{"compound": "CaAg5In", "space_group": "#119", "method": "r2SCAN", "field gradient Vzz (Ca) [×10²¹ V/m²]": -0.39, "field gradient's asymmetry (Ca)": 0.00, "quadrupole coupling size (Ca) [MHz]": 0.385, "highest NQR line (Ca) [MHz]": 0.082, "field gradient Vzz (In) [×10²¹ V/m²]": -3.50, "field gradient's asymmetry (In)": 0.00}
{"compound": "CaFe3Ti4O12", "space_group": "#146", "method": "r2SCAN+U", "density [g/cm³]": 4.69, "energy above competing phases [meV/atom]": 29}
{"compound": "silicon", "system": "Bi_{Si}–Au_{Si} center", "method": "HSE06", "remark": "another spin is within 0.1 eV", "net spin moment (charge +1) [μB]": 3, "net spin moment (charge 0) [μB]": 0}
{"compound": "lithium nitridotungstate", "space_group": "#137", "system": "mobile holes (h⁺)", "method": "HSE06+SOC", "highest power factor over relaxation time (300 K) [×10¹⁰ W/(m K² s)]": 11, "highest power factor over relaxation time (600 K) [×10¹⁰ W/(m K² s)]": 30, "highest power factor over relaxation time (900 K) [×10¹⁰ W/(m K² s)]": 42}
{"compound": "ErInSnCl6", "space_group": "#149", "method": "r2SCAN+rVV10", "electron effective mass [electron masses]": 1.50}
{"compound": "interface of La0.5Bi0.5ScO3 with SrTiO3, strained to AgTaO3 (001)", "method": "a dielectric-dependent hybrid+SOC", "hole barrier from the first layer into the second [eV]": 0.690, "computed first layer's gap [eV]": 3.762, "computed second layer's gap [eV]": 3.437}
{"compound": "RbMgBi", "space_group": "P4/nmm", "system": "-2.25% biaxial strain in the (110) plane, other dimensions held", "method": "r2SCAN", "lowest optical phonon at the zone centre (negative if imaginary) [cm⁻¹]": 54.22}
{"compound": "Zn2SiS4", "space_group": "#121", "system": "at 300 kelvin", "method": "r2SCAN", "median free path (heat carriers) [nm]": 180, "median speed (heat carriers) [km/s]": 2.8, "median lifetime (heat carriers) [ps]": 48}
{"compound": "Cu2GaAlSe4", "space_group": "#82", "method": "r2SCAN+SOC", "valence split off energy [eV]": 0.12, "valence spin splitting [meV]": 3, "valence spin splitting coefficient α [eV Å]": 0.14, "conduction spin splitting [meV]": 0.00}
{"compound": "TlCoScF6", "space_group": "C2/m", "method": "r2SCAN+U", "mean Bader basin volume (Tl) [Å³]": 34.5, "mean Bader basin volume (Co) [Å³]": 9.1, "mean Bader basin volume (Sc) [Å³]": 8.1, "mean Bader basin volume (F) [Å³]": 15.4}
{"compound": "HfTeSe", "space_group": "#12", "method": "r2SCAN+D3(BJ)", "lowest optical phonon at the zone centre (negative if imaginary) [cm⁻¹]": 57.04}
{"compound": "RbCoVCl6", "space_group": "C2", "method": "r2SCAN+U+rVV10", "Curie Weiss temperature [K]": -15}
{"compound": "silver gallium oxide", "space_group": "#33", "method": "r2SCAN", "gap slope with pressure [meV/GPa]": 1.0, "computed gap slope with log volume [eV]": -0.11, "hydrostatic bulk modulus [GPa]": 110, "expt.": "AgGaO2 (3-layer polytype, R-3m): bulk modulus = 169 GPa (powder, synchrotron XRD to 9.7 GPa)"}
{"compound": "CuCoAs2O7", "space_group": "#1", "method": "r2SCAN+U", "elastic constant (C44) [GPa]": 48.0, "elastic constant (C55) [GPa]": 47.6, "elastic constant (C66) [GPa]": 63.3, "elastic constant (C14) [GPa]": -4.0, "elastic constant (C15) [GPa]": -5.3, "elastic constant (C16) [GPa]": 16.9}
{"compound": "Hg2Zn3Se4Te", "space_group": "#160", "method": "BEEF-vdW", "lowest optical phonon at the zone centre (negative if imaginary) [cm⁻¹]": 15.58}
{"compound": "TlBiPo2", "space_group": "#166", "method": "r2SCAN+rVV10", "remark": "may be too low, without LO-TO splitting", "highest phonon frequency [cm-1]": 114}
{"compound": "MgZn2Se3", "space_group": "Imm2", "method": "r2SCAN", "remark": "without LO-TO splitting", "highest zone-center phonon [cm⁻¹]": 296}
{"compound": "Li2(OH)At", "space_group": "Pnma", "method": "r2SCAN", "field gradient Vzz (Li) [×10²¹ V/m²]": 0.21, "field gradient's asymmetry (Li)": 0.88, "quadrupole coupling size (Li) [MHz]": 0.206, "highest NQR line (Li) [MHz]": 0.115, "field gradient Vzz (O) [×10²¹ V/m²]": 12.5, "field gradient's asymmetry (O)": 0.06}
{"compound": "silicon monotelluride", "space_group": "#8", "method": "r2SCAN", "remark": "signs depend on the cell's orientation", "second-harmonic coefficient (d33) [pm/V]": -794, "second-harmonic coefficient (d13) [pm/V]": 613, "second-harmonic coefficient (d11) [pm/V]": 465, "second-harmonic coefficient (d31) [pm/V]": -398, "second-harmonic coefficient (d12) [pm/V]": 43.4, "second-harmonic coefficient (d32) [pm/V]": -1.00}
{"compound": "Li3MoCl6", "space_group": "P-31c", "method": "r2SCAN+U", "effective density of valence states at 300 K [per cm³]": 6.1e+20, "distance to the next valence band of its spin [eV]": 0.00, "distance to the valence top of the other spin [eV]": 0.95}
{"compound": "Hf2Ta2C3", "space_group": "#166", "method": "PBEsol", "bulk modulus [GPa]": 257}
{"compound": "manganese metasilicate clinopyroxene", "method": "r2SCAN+U", "distance to the next valence band of its spin [eV]": 0.00}
{"compound": "Ta4SnC2As", "space_group": "#187", "system": "119Sn Mössbauer spectrum", "method": "r2SCAN", "isomer shift against CaSnO3 or SnO2 (Sn) [mm/s]": 1.90, "quadrupole splitting (Sn) [mm/s]": 1.90, "field gradient Vzz (Sn) [×10²¹ V/m²]": -22.9, "field gradient's asymmetry (Sn)": 0.00}
{"compound": "MnAl2O4 spinel", "space_group": "Fd-3m", "system": "at 600 K", "method": "r2SCAN+U", "cubic forces at classical thermal displacements percent of harmonic": 18, "four phonon percent of heat carrying phonons scattering": 6, "tunnelling percent of conductivity": 11}